{"formula": "I41/amd Mo2N(001) on F-43m TiCoSb(100)", "xc": "r2SCAN+rVV10", "remark": "this method failed a lab check: work of separation", "work of separation [J/m²]": 2.89}
{"formula": "CdI2-type MgCl2", "case": "hole transport", "xc": "r2SCAN + spin-orbit coupling", "Seebeck coefficient at 900 K (doping 1e+18 per cm³) [μV/K]": 758, "Seebeck coefficient at 900 K (doping 1e+19 per cm³) [μV/K]": 560, "Seebeck coefficient at 900 K (doping 1e+20 per cm³) [μV/K]": 364, "Seebeck coefficient at 900 K (doping 1e+21 per cm³) [μV/K]": 183}
{"formula": "H8 N2 O13 P4 Sn1", "sg": "P-1, No. 2", "xc": "r2SCAN+rVV10", "electron mass within layers [m_e]": 0.71, "electron density of states mass [m_e]": 0.80, "effective density of conduction states at 300 K [per cm³]": 1.8e+19, "distance to the next conduction band [eV]": 0.09, "hole mass [m_e]": 43, "hole mass within layers [m_e]": 30}
{"formula": "AlB2-type WB2", "xc": "DFT-PBEsol", "bulk modulus [GPa]": 340, "measured": "WB2 (P63/mmc): bulk modulus 349 GPa (powder, ultrasonic)"}
{"formula": "S4 Sc1 Ta1", "sg": "P2/m, No. 10", "case": "sulfur-site arsenic (next to 2 Sc and 1 Ta), on 1 of 16 sublattice sites", "xc": "rev-vdW-DF2", "density of states within about 0.4 eV of the Fermi level [states/eV per atom]": 0.271}
{"formula": "Bi2 O6 Te1", "sg": "P2_1/c, No. 14", "case": "tellurium interstitial", "xc": "r2SCAN with HSE06 band edges", "remark": "further charges may be stable", "unpaired electrons (charge +4)": 0.00, "unpaired electrons (charge +2)": 0.00, "unpaired electrons (charge +1)": 1, "unpaired electrons (charge 0)": 0.00, "unpaired electrons (charge -2)": 0.00}
{"formula": "HfPt2B2", "sg": "I4/mmm", "xc": "DFT-PBEsol", "formation energy [eV per atom]": -0.61}
{"formula": "Mg1 S1 Sc2", "sg": "R-3m, No. 166", "xc": "DFT-r2SCAN", "interband ε2 (0.5 eV)": 41, "interband ε2 (0.75 eV)": 48, "interband ε2 (1 eV)": 31, "interband ε2 (1.25 eV)": 17, "interband ε2 (1.5 eV)": 16, "interband ε2 (2 eV)": 16}
{"formula": "In1 O6 Sb3", "sg": "P2_1, No. 4", "xc": "DFT-HSE06", "calculated band gap [eV]": 2.70}
{"formula": "Fe2 La1 Si2 Y1", "sg": "P4/nmm, No. 129", "case": "double counting: fixed, bands: r2scan, kelvin: 600", "xc": "r2SCAN+DMFT at 600 K with a fixed double counting", "magnetic ions' share of the states at the poorer edge of the gap by DMFT, taken as 0 if there is no gap or a wide band sets it [%]": 0.00}
{"formula": "O2 P1", "sg": "P2_1/m, No. 11", "xc": "DFT-HSE06", "calculated layer band gap [eV]": 6.47}
{"formula": "Cu3Sn(100) (Pmmn)/AgYTe2(100) (P-42_1m) interface", "xc": "r2SCAN+rVV10 with HSE06 band edges", "remark": "this method failed a lab check: a barrier's change between two metals on one substrate", "electron barrier [eV]": 0.95, "hole barrier [eV]": 0.49}
{"formula": "Ba1 Cu1 Sc1 Se3", "sg": "Cmcm, No. 63", "xc": "DFT-r2SCAN", "electron density of states mass [m_e]": 0.80, "effective density of conduction states at 300 K [per cm³]": 1.8e+19, "distance to the next conduction band [eV]": 0.25, "hole mass [m_e]": 0.63, "hole density of states mass [m_e]": 0.72, "effective density of valence states at 300 K [per cm³]": 1.5e+19}
{"formula": "Li2CdSiSeTe3", "sg": "Cm", "xc": "r2SCAN0+SOC", "volume [Å³ per atom]": 28.4}
{"formula": "Mo2 Ni1", "sg": "I4/mmm, No. 139", "xc": "DFT-r2SCAN", "unscreened plasma energy of free electrons [eV]": 6.64, "least unscreened plasma energy over polarisations [eV]": 4.85, "lowest plasmon [eV]": 10.82, "plasmonic quality −ε1/ε2 at 633 nm": 0.16, "sunlight absorbed by an opaque piece [%]": 32, "daylight through a 10 nm film [%]": 13}
{"formula": "γ-GeSe", "sg": "P6_3mc, No. 186", "case": "hole transport", "xc": "HSE06 + spin-orbit coupling", "Seebeck coefficient at 900 K (doping 1e+18 per cm³) [μV/K]": -91, "Seebeck coefficient at 900 K (doping 1e+19 per cm³) [μV/K]": -50, "Seebeck coefficient at 900 K (doping 1e+20 per cm³) [μV/K]": 133}
{"formula": "Ba2 O5 Ta1", "sg": "P-1, No. 2", "xc": "DFT-r2SCAN", "density [g/cm³]": 6.85, "energy above competing phases [meV/atom]": 20, "cohesive energy [eV/atom]": 6.32}
{"formula": "Ba1 K2 O4 Zn2", "sg": "C2/m, No. 12", "xc": "DFT-r2SCAN", "mean Bader charge (K) [e]": 0.82, "mean Bader charge (Ba) [e]": 1.51, "mean Bader charge (Zn) [e]": 1.15, "mean Bader charge (O) [e]": -1.36}
{"formula": "Nd1 O1 Sb1 Zn1", "sg": "P4/nmm, No. 129", "xc": "DFT-HSE06", "remark": "4f levels left out", "calculated least direct gap [eV]": 0.83}
{"formula": "Ag2ZnSiSSe3", "sg": "Cm", "case": "-2.4% biaxial strain in the (100) plane", "xc": "DFT-PBEsol", "volume [Å³ per atom]": 22.0}
{"formula": "Cr2 Fe1 In1 O8", "sg": "C2/m, No. 12", "xc": "DFT-HSE06", "calculated band gap [eV]": 1.05}
{"formula": "Rh5 Y1", "sg": "P6/mmm, No. 191", "xc": "DFT-r2SCAN", "net magnetic moment [μB per atom]": 0.00}
{"formula": "wolframite InTaO4", "sg": "P2/c, No. 13", "xc": "evGW0 from r2SCAN", "least direct gap by evGW0 [eV]": 6.15}
{"formula": "In1 Mg1 S4 Y1", "sg": "Imma, No. 74", "case": "hole transport", "xc": "HSE06 + spin-orbit coupling", "Seebeck coefficient at 300 K (doping 1e+18 per cm³) [μV/K]": 571, "Seebeck coefficient at 300 K (doping 1e+19 per cm³) [μV/K]": 376, "Seebeck coefficient at 300 K (doping 1e+20 per cm³) [μV/K]": 198, "Seebeck coefficient at 300 K (doping 1e+21 per cm³) [μV/K]": 77}
{"formula": "TiFeCoAl", "sg": "F-43m", "case": "temperature: 300, bands: hse06, carriers: holes, doping: 19", "xc": "AMSET without the carriers' screening of phonons (r2SCAN's bands fitted to HSE06's, with spin-orbit coupling)", "Seebeck coefficient with 10¹⁹ holes per cm³ at 300 K by AMSET [μV/K]": 322, "peak power factor with holes at 300 K by AMSET [μW/(cm K²)]": 51.9, "peak power factor with holes at 300 K by AMSET along the best axis [μW/(cm K²)]": 51.9, "ratio of the best axis's peak power factor with holes at 300 K by AMSET to the worst axis's at that doping": 1.0, "peak figure of merit with holes at 300 K for an assumed lattice": 0.92}
{"formula": "Ag3 Cl2 Te2", "sg": "C2/m, No. 12", "xc": "r2SCAN+rVV10", "permittivity at 633 nm (ε1)": 5.1, "permittivity at 633 nm (ε2)": 2.8}
{"formula": "Br6 Rb1 Sn1 Y1", "sg": "P312, No. 149", "xc": "MACE-MPA-0 (machine-learned potential)", "remark": "without LO-TO splitting", "highest zone-center phonon frequency [cm⁻¹]": 188}
{"formula": "Cl1 Eu1 O3 Se1", "sg": "Pnma, No. 62", "case": "temp. 300 K", "xc": "DFT-r2SCAN", "lattice thermal conductivity (a) [W/(m K)]": 0.65, "lattice thermal conductivity (b) [W/(m K)]": 1.7, "lattice thermal conductivity (c) [W/(m K)]": 1.2}
{"formula": "Au1 Mg1 Pd1", "sg": "Cm, No. 8", "xc": "DFT-r2SCAN", "nearest neighbours (Mg–Pd) [Å]": 2.75, "nearest neighbours (Mg–Au) [Å]": 2.78, "nearest neighbours (Pd–Au) [Å]": 2.78}
{"formula": "Ag1 Ba1 Br1 I2", "sg": "C2, No. 5", "xc": "DD-RSH-CAM", "calculated smallest direct gap [eV]": 4.993}
{"formula": "O4 Ti1 V1", "sg": "Pmn2_1, No. 31", "xc": "r2SCAN+U", "electrons per atom (filled shells, Ti 3d)": 1.9, "band centre from the valence band top (filled shells, Ti 3d) [eV]": -4.71, "electrons per atom (filled shells, V 3d)": 2.9, "band centre from the valence band top (filled shells, V 3d) [eV]": -3.81, "electrons per atom (filled shells, O 2p)": 4.9, "band centre from the valence band top (filled shells, O 2p) [eV]": -3.99}
{"formula": "H1 O6 Os1 Pb2", "sg": "Cm, No. 8", "xc": "DFT-r2SCAN", "sizes of spin moments (with spin-orbit coupling, Os) [μB]": 0.26}